Calculated properties

We ran r2SCAN on LiIrSe₂ [P3m1, #156] and found that its volume is 20.0 Å3/atom.
We ran HSE06 on NbSBr [Imm2, #44] and found that its calculated lowest direct bandgap is 0.90 eV.
We ran r²SCAN+rVV10 on LiTl₃Cl₆ [R3̄, #148] and found that its volume is 25.7 Å3/atom.
We ran PBE on MgMoO₄ [Imm2, #44] and found that its theoretical density is 1.68 g/cc, its E_hull (compound itself excluded from the hull) is 33 meV per atom and its E_coh is 5.67 eV atom⁻¹.
We ran HSE06@PBE on a (112̄0) slab of CuPt-ordered InAlP₂ [R3m, #160] (8.1 Å thick layer) and found that its calculated bandgap energy is 2.18 eV. In the lab, Al0.5In0.5P (alloy, F-43m) shows a smallest direct gap of 2.69 eV (film, 5 K).
When NaInTe₂ [I4̄2d, #122] is calculated with r2SCAN, the theoretical density is 4.25 g/cc, the E_hull (compound itself excluded from the hull) is -15 meV per atom and the E_coh is 2.76 eV atom⁻¹.
We ran PBEsol on MgCdZn₂Sn₂O₈ [C2/m, #12] and found that its calculated bandgap energy is 0.50 eV.
We ran PBEsol on ScAlN2 [P3m1] and found that its volume is 12.3 Å3/atom.
We ran r²SCAN+rVV10 on Ba2Rh3Pd [R-3m] and found that its volume is 20.2 Å3/atom.
When Mn2CoZnC [P4/mmm] is calculated with PBE, the theoretical density is 7.38 g/cc, the E_hull (compound itself excluded from the hull) is 35 meV per atom, the E_coh is 4.39 eV atom⁻¹ and the N(EF) is 0.77 per eV per atom.
We ran r2SCAN on La₂Mg₃Cd [P6₃/mmc, #194] and found that its formation energy from the elements is -0.22 eV atom⁻¹.
We ran LDA on CoZnO2 [P3m1] (remark: doubtful: it includes the strain energy of another functional's geometry) and found that its formation energy from the elements is -1.23 eV atom⁻¹.
We ran r2SCAN on MgPd₂Ag [Fm3̄m, #225] and found that its E_hull (compound itself excluded from the hull) is 9 meV per atom and its N(EF) is 0.17 per eV per atom.
We ran r²SCAN+D4 on AuBr [Cmcm, #63] and found that its theoretical density is 7.87 g/cc and its E_hull (compound itself excluded from the hull) is 62 meV per atom. Experimentally, AuBr (phase not stated) has a density of 7.9 g/cm³.
When Hf2SnGeTe2 [P-4m2] is calculated with r²SCAN+rVV10, the theoretical density is 9.91 g/cc, the E_coh is 5.02 eV atom⁻¹ and the N(EF) is 0.128 per eV per atom.
When BiCuSCl2 [Cmcm] is calculated with r²SCAN+D4, the volume is 21.5 Å3/atom. In experiments on it, the volume is 21.81 Å³/atom (diffraction).
We ran r²SCAN with the coupling to phonons on BaAlSi [P6̄m2, #187] and found that its linear specific heat coefficient at the r2SCAN level is 5.60 mJ/(mol K²).
We ran r²SCAN+rVV10 on Cs₅I₄Br [Immm, #71] and found that its theoretical density is 4.46 g/cc, its E_hull (compound itself excluded from the hull) is 23 meV per atom and its E_coh is 2.95 eV atom⁻¹.
We ran r²SCAN+rVV10 on BaIr2Si2 [P21/c] and found that its theoretical density is 9.42 g/cc, its E_hull (compound itself excluded from the hull) is -126 meV per atom, its E_coh is 6.35 eV atom⁻¹ and its N(EF) is 0.31 per eV per atom.
We ran PBE, unrelaxed on Mn₂O(CN₂) [C2, #5] and found that its average altermagnetic spin-splitting energy at the PBE level is 0.104 eV, its maximal altermagnetic spin-splitting energy at the GGA-PBE level is 0.41 eV and its maximum local magnetic moment (PBE) is 3.81 μB.
We ran r²SCAN+rVV10 on NaBaLaCl₆ [P3, #143] and found that its theoretical density is 3.68 g/cc, its E_hull (compound itself excluded from the hull) is -3 meV per atom and its E_coh is 4.48 eV atom⁻¹.
We ran optB86b-vdW on W₂TcAsSe₅ [Cm, #8] and found that its theoretical density is 8.53 g/cc and its E_hull (compound itself excluded from the hull) is 53 meV per atom.
We ran HSE06@PBE on Li₄H₃O₃I [P2₁/m, #11] (fixed Li₄H₃O₃Br cell) and found that its calculated bandgap energy is 5.79 eV.
We ran r2SCAN on double perovskite Ba2YSbO6 [Fm-3m] and found that its static relative permittivity is 21.7. In experiments on it, the static permittivity is 25 (cubic).
We ran r2SCAN on NaAu₂In [P6₃/mmc, #194] and found that its volume is 21.1 Å3/atom.
We ran r²SCAN+rVV10 on Na₃LiBe₄F₁₂ [Ia3̄, #206] and found that its theoretical density is 3.04 g/cc, its E_hull (compound itself excluded from the hull) is 44 meV per atom and its E_coh is 4.88 eV atom⁻¹.
We ran r2SCAN on AgCrF₅ [C2/c, #15] and found that its theoretical density is 4.53 g/cc and its E_coh is 3.84 eV atom⁻¹.
We ran r2SCAN on TiV₂Ge₂ [P4/mbm, #127] and found that its K0 is 168 GPa.
We ran VASP (PBEsol with hybrid band edges) on 25% AlAs-alloyed GaAs grown at T = 400 °C and anion share 0.39 with doping levels of 10^18.65 cm⁻³ (Cd) and 10^16.5 cm⁻³ (Se) and found that its log10 of the p-type carrier density in 1/cm³ is 17.99 and its dopant supersaturation is 0.584 eV.
We ran r2SCAN on a neutral Ge monovacancy (V_Ge) in Ta₄GeC₃ [P4̄3m, #215] (simulation box of 64 atoms) and found that its density of states N(E) averaged over approximately EF ± 0.4 eV is 0.420 states/eV per atom.
We ran r2SCAN on PtSbSe [P213] and found that its volume is 21.7 Å3/atom.
When NaNbS2 [P63/mmc] (-1.5% uniaxial strain along [0001], other dimensions held) is calculated with r2SCAN, the electron effective mass is 0.57 m_e.